DFT results

O6 Ru2 V1 (P-421m, tetragonal)
functional: SevenNet-l3i5 (machine-learned potential)
lowest optical phonon at the zone centre (negative if imaginary): 111.6 cm⁻¹

ZnAl2O4 spinel (Fd-3m)
functional: r2SCAN
lowest optical phonon at the zone centre (negative if imaginary): 193.5 cm⁻¹

Al5 As2 Ga2 Sb5 (R3m, rhombohedral), [0001] axis strained uniaxially by +1.2%
functional: r2SCAN
lowest optical phonon at the zone centre (negative if imaginary): 31.08 cm⁻¹

c-Zr3N4
functional: HSE06
lowest optical phonon at the zone centre (negative if imaginary): 131.8 cm⁻¹

F8 Li5 Y1 (I-4m2, tetragonal)
functional: HSE06
lowest optical phonon at the zone centre (negative if imaginary): 34.41 cm⁻¹

Ag1 Cu4 Ta1 (F-43m, cubic)
functional: HISS
lowest optical phonon at the zone centre (negative if imaginary): 92.64 cm⁻¹

Ba1 O6 Sb2 (P4/mmm, tetragonal), under biaxial strain of +2% in the (001) plane, other dimensions fixed
functional: PET-OMAD-S (machine-learned potential)
lowest optical phonon at the zone centre (negative if imaginary): 85.03 cm⁻¹

Bi1 Na1 O6 Ti2 (Imm2, orthorhombic), same cell size and shape as NaBiHf2O6
functional: PBEsol
lowest optical phonon at the zone centre (negative if imaginary): -28.02 cm⁻¹
mean electronic relative permittivity: 5.837
long-wavelength refractive index (mean over directions): 2.416
experiment: Bi1 Na1 O6 Ti2 (alloy, R3c): refractive index 2.321 (film, transmission fringes)

Ag2 As1 Ba2 Bi1 (P-6m2, hexagonal)
functional: HSE06
lowest optical phonon at the zone centre (negative if imaginary): 42.80 cm⁻¹

Lu2Mn3NiGa4 (C222)
functional: HSE06
remark: not the ground state; doubtful
lowest optical phonon at the zone centre (negative if imaginary): 54.64 cm⁻¹

Nb1 P2 Ta1 (Pmm2, orthorhombic)
functional: r2SCAN
lowest optical phonon at the zone centre (negative if imaginary): 83.09 cm⁻¹

Ag1 Cu1 Si2 Y1 (I-4m2, tetragonal)
functional: HSE06
lowest optical phonon at the zone centre (negative if imaginary): 113.7 cm⁻¹

Cd4 Se1 Te5 Zn2 (P3m1, trigonal), ε_biax = -1.5% in the (0001) plane
functional: Stillinger-Weber (force field)
lowest optical phonon at the zone centre (negative if imaginary): 26.56 cm⁻¹

Ba2 Br2 Mg1 S2 (I4/mmm, tetragonal), under biaxial strain of +2% in the (100) plane, other dimensions fixed
functional: r2SCAN
lowest optical phonon at the zone centre (negative if imaginary): 45.51 cm⁻¹
mean electronic relative permittivity: 3.874
long-wavelength refractive index (mean over directions): 1.968

In1 N3 W1 (P21/m, monoclinic)
functional: PBEsol
lowest optical phonon at the zone centre (negative if imaginary): 49.80 cm⁻¹
mean electronic relative permittivity: 8.573
long-wavelength refractive index (mean over directions): 2.928

Cu1 H2 K1 (C2/m, monoclinic), +3% [001] uniaxial strain, lateral dimensions fixed
functional: r2SCAN
lowest optical phonon at the zone centre (negative if imaginary): 62.55 cm⁻¹
mean electronic relative permittivity: 4.063
long-wavelength refractive index (mean over directions): 2.016